Simulation summary

| crystal | symmetry | system | measured | theory | remark | result |
|---|---|---|---|---|---|---|
| C8H6N2O2S4 | P-1 | at 2 GPa | C8H6N2O2S4 (P-1) at ambient pressure: volume = 12.81 Å³/atom (298 K, diffraction) | HSE06+D3 | - | volume 11.3 Å³/atom |
| YPdZn | No. 189 | (10-10) slab, film thickness 18.7 Å | - | r2SCAN | - | DOS near EF (about ±0.2 eV) 0.703 states/eV per atom |
| SrYAgSe2S | No. 63 | 300 K | - | r2SCAN | - | median group velocity of heat-carrying phonons along the direction of highest thermal conductivity 1.6 km s⁻¹; median lifetime of phonons carrying heat along the best-conducting direction 5.6 ps |
| BaAgScF6 | No. 163 | free holes | - | HSE06 + spin-orbit coupling | The holes are so heavy that they may hop rather than move in bands, which the calculation assumes | peak relaxation-time-normalized power factor at 300 K 1.1 ×10¹⁰ W/(m K² s); peak relaxation-time-normalized power factor at 600 K 0.75 ×10¹⁰ W/(m K² s); peak relaxation-time-normalized power factor at 900 K 0.54 ×10¹⁰ W/(m K² s) |
| Na5Ti2Si2O9(PO4) | No. 2 | - | - | r2SCAN | - | single-crystal elastic constant C24 13.2 GPa; single-crystal elastic constant C25 -2.8 GPa; single-crystal elastic constant C26 -7.3 GPa; single-crystal elastic constant C34 6.0 GPa; single-crystal elastic constant C35 -3.3 GPa; single-crystal elastic constant C36 0.8 GPa |
| Ba2TlTaO6 | No. 225 | - | - | SevenNet-l3i5 (machine-learned potential) | - | volume 15.6 Å³/atom |
| NiCu3 | No. 123 | (110) slab, film thickness 7.1 Å | - | r²SCAN+rVV10 | - | surface energy γ 2.27 J m⁻² |
| Sr2YSnO6 | P21/c | - | - | r2SCAN | - | EFG tensor eigenvalue Vzz for Sn 1.29 ×10²¹ V/m²; asymmetry parameter of the electric field gradient at Sn 0.41 |
| La3BiTe2 | Cmmm | - | - | r²SCAN+rVV10 | - | unscreened intraband plasma energy 3.88 eV; smallest principal value of unscreened ħω_p 3.59 eV; lowest bulk plasmon energy 10.51 eV; opaque-surface solar absorptance α_sol 61 %; VLT (10 nm film) 56 %; width of the hyperbolic region 0.00 eV |
| LiCaPuO5 | C2/c | - | - | r2SCAN | - | volume 13.8 Å³/atom |
| BeCd4Se2Te3 | Cm | - | - | r2SCAN | - | calculated band gap Eg 1.09 eV |
| Ca2Ru3CuGe4 | P-4m2 | - | - | r2SCAN | - | bulk modulus −V(∂P/∂V) 101 GPa |
| AgPS | No. 62 | negative charge carriers (e⁻) | - | HSE06 + spin-orbit coupling | - | peak relaxation-time-normalized power factor at 300 K 22 ×10¹⁰ W/(m K² s); peak relaxation-time-normalized power factor at 600 K 48 ×10¹⁰ W/(m K² s); peak relaxation-time-normalized power factor at 900 K 70 ×10¹⁰ W/(m K² s) |
| Hf2Zn2Al | P4/mbm | - | - | r2SCAN | - | plasma frequency ωp 3.47 eV; rms band velocity at the Fermi level 4.21 ×10⁵ m/s; ρλ 18.2 ×10⁻¹⁶ Ω m²; lowest free-carrier plasma energy 3.22 eV; maximum plasma frequency 3.91 eV; ρ0λ along the best axis 12.9 ×10⁻¹⁶ Ω m² |
| CrF3 | Pm-3m | - | - | r²SCAN + spin-orbit coupling | - | m_orb(Cr) for M ∥ a -0.029 μB |
| Co2Al | No. 63 | - | - | r2SCAN | - | total magnetic moment per atom 0.95 Bohr magnetons per atom |
| Nb6Cr5Fe | No. 71 | - | - | r2SCAN | - | heat of formation 0.15 eV/atom |
| CaMgAg4Al2 | No. 166 | - | - | r2SCAN | - | EFG tensor eigenvalue Vzz for Ca -0.70 ×10²¹ V/m²; asymmetry parameter of the electric field gradient at Ca 0.00; Ca quadrupolar coupling magnitude 0.695 MHz; max. NQR freq. (Ca) 0.149 MHz; EFG tensor eigenvalue Vzz for Mg -0.01 ×10²¹ V/m²; EFG tensor eigenvalue Vzz for Al 1.43 ×10²¹ V/m² |
| BiRhTeO6 | No. 163 | - | - | r2SCAN | - | energy separation ΔE to the next valence band 0.17 eV |
| Y5BiSb4 | No. 71 | - | - | r²SCAN+rVV10 | - | unscreened intraband plasma energy 2.22 eV; lowest bulk plasmon energy 14.96 eV; opaque-surface solar absorptance α_sol 60 %; VLT (10 nm film) 35 %; width of the hyperbolic region 0.00 eV; average interband dielectric loss factor ε″ over the 800–2500 nm band 8.3 |
| Th5Pb4 | No. 193 | (0001) slab | - | r2SCAN | - | work function 3.44 eV |
| ZnRhF6 | No. 163 | - | - | r²SCAN shifted to the HSE06 gap | - | n∞ 1.78; electronic part of the relative permittivity (εel) 3.16; refractive index at 589 nm 1.85; optical birefringence (λ → ∞) 0.043; optical anisotropy Δn (589 nm) 0.040; direct absorption onset at α = 1 μm⁻¹ 2.29 eV |
| In2TeN | No. 123 | - | - | TPSS | doubtful: it includes the strain energy of another functional's geometry | energy relative to the composition-weighted average of InTe and InN in their Fm-3m forms 796.8 meV per atom |
| Sc2VON2 | No. 164 | - | - | r2SCAN | - | density ρ 4.85 g/cc; decomposition energy (negative if stable) 52 meV per atom; cohesive energy Ec 6.50 eV/atom |
| hafnium germanate | No. 88 | under biaxial strain of -1.2% in the (110) plane | - | r2SCAN | - | median optical transition energy 10.28 eV; ΔE vs. the undeformed cell 3.872 meV per atom; mean in-plane stress (negative in compression) -4.656 GPa |
| hexagonal antiperovskite Ba3SbN | - | Sb_{i} defect | - | r²SCAN+rVV10 with HSE06 band edges | - | charge-state transition level (2+/+) under the CBM 1.43 eV; charge-state transition level (+/−) referenced to the VBM 0.38 eV; charge-state transition level (+/−) under the CBM 1.05 eV |
| Sr3Mg2Ag4 | No. 12 | - | - | r2SCAN | - | NN Mg–Ag separation 2.78 Å; NN Sr–Ag separation 3.27 Å |
| ZrTi3 | No. 194 | (21-32) slab | - | r2SCAN | perhaps lowered by a distortion | surface energy γ 2.11 J m⁻² |
| C6H10CuN2O6S | P-1 | - | - | r²SCAN+rVV10 | - | electron occupation of the 2p subshell per carbon atom 2.3; normalized first moment of the occupied C 2p projected density of states about the VBM -6.14 eV; electron occupation of the 2p subshell per oxygen atom 4.7; normalized first moment of the occupied O 2p projected density of states about the VBM -4.12 eV; electron occupation of the 3p subshell per sulfur atom 3.9; normalized first moment of the occupied S 3p projected density of states about the VBM -2.98 eV |
| Rb2PbCr2O8 | R-3m | (01-12) surface, ending in O over Rb | - | r2SCAN | - | outward relaxation of surface O atoms relative to the slab center 0.05 Å |
| SrAsH | P21/m | - | - | r2SCAN | - | lowest zone-center optical phonon frequency (negative if imaginary) 63.80 1/cm |
| cotunnite HfO2 | Pnma | interstitial O, in the growth that favours it most | - | r²SCAN with HSE06 band edges | - | ΔHf (EF = E_VBM + Eg/2) 3.63 eV |